The (121) surface of ThMnAl (Imma) was studied in DFT-r2SCAN, where its surface energy σ equals 1.47 J/m².

As measured, BiOI (P4/nmm) has a band gap of 1.77 eV. Within HSE06+D3(BJ), BiOI (C2/m) is found to have a calculated band gap of 1.94 eV.

NbVRh<sub>6</sub> (#123) was studied in DFT-r2SCAN, where its minimum Rh–Rh interatomic distance equals 2.66 angstrom, its shortest V–Rh distance equals 2.66 angstrom and its shortest Nb–Rh distance equals 2.70 angstrom.

Within DFT-HSE06, ZrNiSi (Imma) is found to have a lowest q = 0 optical phonon frequency ν<sub>opt</sub> (minus sign if imaginary) of 108.4 cm-1.

Measurements on CdTe (F-43m) find a hole mass of 0.72 mₑ (of the heavy hole). Measurements on CdTe (zincblende, F-43m) find a hole mass of 0.75 m_e. Within r2SCAN+rVV10, CdTe (#166) is found to have a m<sub>h</sub>* (ab plane) of 3.0 m₀ and a hole mass parallel to the c-axis of 0.17 m₀.

Within DFT-r2SCAN, Y<sub>4</sub>PtSeS<sub>2</sub> (#10) is found to have an intensity reflection coefficient at 450 nm of 26 %, an intensity reflection coefficient at 550 nm of 30 %, an intensity reflection coefficient at 633 nm of 33 % and an intensity reflection coefficient at 650 nm of 33 %.

Within r2SCAN with HSE06 band edges, a strontium vacancy (V<sub>Sr</sub>) in Sr<sub>2</sub>CaBN<sub>3</sub> (#123) (remark: further charges may be stable) is found to have an unpaired electron count at charge -1 of 1 and an unpaired electron count at charge -2 of 0.00.

In experiments on BaAlF5 (P21/c), the volume is 13.59 Å³/atom (diffraction). BaAlF<sub>5</sub> (#14) was studied in DFT-r2SCAN, where its mean atomic volume equals 13.5 Å³/atom.

Within DFT-r2SCAN, ScVFe (Imma) is found to have a Sc 3d partial density of states at the Fermi level per eV per Sc atom of 0.40, a V 3d partial density of states at the Fermi level per eV per V atom of 0.54 and a Fe 3d partial density of states at the Fermi level per eV per Fe atom of 0.36.

Within r2SCAN+rVV10, TlCuZrTeS2 (Cmcm) is found to have a S 3p partial density of states at the Fermi level per eV per S atom of 0.010.

La<sub>2</sub>InGe (#11) was studied in DFT-r2SCAN, where its mean atomic volume equals 30.0 Å³/atom.

magnesium sitting on aluminum or gallium sites where the Al<sub>0.25</sub>Ga<sub>0.75</sub>As layer meets the underlying GaAs(001) (areal density 1.56 × 10¹⁴ cm⁻²) was studied in DFT-r2SCAN, where its E(Ga site, bulk Al<sub>0.25</sub>Ga<sub>0.75</sub>As) − E(main interface site) equals 0.02 eV and its E(Al site, bulk Al<sub>0.25</sub>Ga<sub>0.75</sub>As) − E(main interface site) equals 0.06 eV.